Calculated properties

Al$_{\mathrm{Hf}}$ in Hf$_{3}$O$_{3}$N$_{2}$ (space group #63) (4c position, (x, y, z) = (0, 0.19, 0.25)) was studied in DD-RSH-CAM (remark: further charges may be stable), where its acceptor ionization energy (1-/0) equals 1.10 eV and its charge-state transition level (1-/0) under the CBM equals 4.32 eV. Y$_{2}$Ti$_{3}$Ge$_{4}$ (space group #14) was studied in r2SCAN, where its average Y Bader charge equals 1.57 e, its average Ti Bader charge equals 1.20 e and its average Ge Bader charge equals -1.69 e. Within r2SCAN+rVV10, Ca$_{3}$MgBr$_{6}$Cl$_{2}$ (space group #12) is found to have a m$_{h}$* (10° from c*) of 1.1 m₀, a m$_{h}$* along b of 3.5 m₀ and a hole effective mass at 10° from the a axis of 7.6 m₀. ScAu$_{6}$Si$_{2}$ (space group #123) was studied in r2SCAN, where its ω$_{p}$ equals 5.04 eV, its square root of the mean-square Fermi velocity equals 7.41 ×10⁵ m/s, its electrical resistivity times electron MFP equals 14.9 ×10⁻¹⁶ Ω m², its minimum unscreened plasma frequency equals 4.99 eV, its largest principal plasma frequency equals 5.07 eV and its resistivity scaling figure of merit ρλ for the best axis equals 14.8 ×10⁻¹⁶ Ω m². Within r2SCAN+rVV10, Pnma NiSi(001) on I41/amd YSi2(103) is found to have a work of interfacial separation of 2.23 J m-2, a d$_{min}$ (film–substrate) of 2.25 Å and a contact potential of 0.41 eV. TaP (001) (I4$_{1}$md) covered by CuTe (001) (Pmmn) was studied in r2SCAN+rVV10, where its d$_{min}$ (film–substrate) equals 2.81 Å and its contact potential equals 0.133 eV. Fe$_{3}$Co$_{3}$Ni (space group #42) was studied in PBEsol, where its formation energy equals 0.04 eV per atom. Bi2Th2O6Se (space group I4/mmm) was studied in HSE06, where its formation energy equals -2.59 eV per atom. BaCaAl$_{4}$O$_{8}$ (space group #44) was studied in r2SCAN shifted to the HSE06 gap, where its refractive index for 589 nm light polarised parallel to the a-axis equals 1.69, its refractive index at 589 nm for light polarized along b equals 1.70 and its index of refraction for c-polarized light (589 nm) equals 1.69. WZ indium phosphide ((10-10) plane strained biaxially by -1.6%) was studied in PET-OMat-S (machine-learned potential), where its average volume per atom equals 25.9 A^3/atom. In the lab, unstrained InP (F-43m) shows a volume of 25.41 Å³/atom (diffraction). ε-iron ([0001], [1-100] shear strain component = +1.5%) was studied in HSE06 (remark: without LO-TO splitting), where its maximum zone-center phonon frequency (no LO-TO splitting) equals 343 cm-1. Within r2SCAN, LaNiPdSnSb (space group P4/nmm) is found to have a Sb 5s PDOS per atom integrated over occupied states of 1.5, an occupied Sb 5s band center relative to the Fermi level of -10.04 eV, a Sb 5p PDOS per atom integrated over occupied states of 3.5 and an occupied Sb 5p band center relative to the Fermi level of -3.42 eV.